First-principles data

Cs2Fe2AsP in P4mm | r²SCAN | volume 34.8 Å³/atom
LiPt in P-6m2 | PBEsol | bulk modulus 130 GPa
antimony trisulfide (Sb2S3) in R-3m, -2.4% biaxial strain parallel to (0001) | PET-OMat-S+D3(BJ) (machine-learned potential) | lowest optical phonon at the zone centre (negative if imaginary) 52.07 cm⁻¹
hexagonal close-packed yttrium | r²SCAN | volume 33.4 Å³/atom [experiment: volume 33.18 Å³/atom (diffraction)]